First-principles data

| Compound | Symmetry | Theory | Result | experiment |
|---|---|---|---|---|
| CaPd2Zn9 intermetallic | I41/amd | r2SCAN meta-GGA | magnitude of e²qQ/h at the Pd site 59.2 MHz; maximum palladium nuclear quadrupole resonance (NQR) frequency 16.1 MHz | - |
| Y6Cu5 intermetallic | Immm | r2SCAN meta-GGA | electron occupation of the 4d subshell per yttrium atom 2.2; normalized first moment of the occupied Y 4d projected density of states about E_F -1.83 eV; electron occupation of the 3d subshell per copper atom 9.7; normalized first moment of the occupied Cu 3d projected density of states about E_F -3.24 eV | - |
| MnV2O4 (manganese vanadium oxide) | P1 | r2SCAN+U | V/N 11.1 Å³/atom | MnV2O4 (Fd-3m): volume = 11.04 Å³/atom (diffraction) |
| Ag3CuIn4Te8 (silver copper indium telluride) | P-4 | r2SCAN+rVV10 | κ_L along the highest-κ direction at 300 K (r2SCAN, BTE) 1.75 W/(m K) | - |